Hf2Pt9Ga [P4/mmm] was studied in r2SCAN, where its shear modulus equals 95.3 GPa, its Young's modulus equals 253 GPa, its Poisson ratio equals 0.33, its density equals 19.2 g/cm³, its hydrostatic bulk modulus equals 244 GPa and its universal anisotropy index equals 0.36.
berthierite (FeSb2S4) [Pnma] was studied in r2SCAN, where its formation energy equals -0.3 eV per atom. When it is measured, the formation enthalpy is -256.2 kJ/mol (298.15 K, critical compilation of equilibrium and calorimetric data).